Si4OCl4 (P2/m) / r²SCAN+D4 / E_f: -1.18 eV/atom
Al3SbSe4 (P21/m) / r²SCAN+rVV10 / ρ_calc: 4.02 g/cc / E_coh: 3.92 eV/atom
ThOF2 (P21/c) / PBE / V/N: 15.6 Å³ per atom
PtZnSn (F-43m) / PBEsol / theoretical energy gap: 0.00 eV
AuIn2 (Fm-3m), at 8 GPa / PET-OMat-S (machine-learned potential) / V/N: 22.2 Å³ per atom [lab value: AuIn2 (Fm-3m) at ambient pressure: volume 22.91 Å³/atom (diffraction)]
magnesium zinc selenide (MgZn3Se4) (I-42m) / r2SCAN / hole conductivity effective mass (directional harmonic mean): 0.345 m₀
Zn4Te3Se (P-43m) / r²SCAN+D4 / E_f: -0.61 eV/atom
intermetallic LaPt2Al3 (P6/mmm) / r²SCAN+rVV10 / magnetization M: 0.00 μB/atom